NiGa₂MoO₆ (C2/c, no. 15) by r2SCAN+U -> mean atomic volume 11.2 Å^3/atom
Na₃AlSe₃ (P2₁/c, no. 14) by r2SCAN+rVV10 -> mean atomic volume 24.6 Å^3/atom [experimental value: volume 25.46 Å³/atom (diffraction)]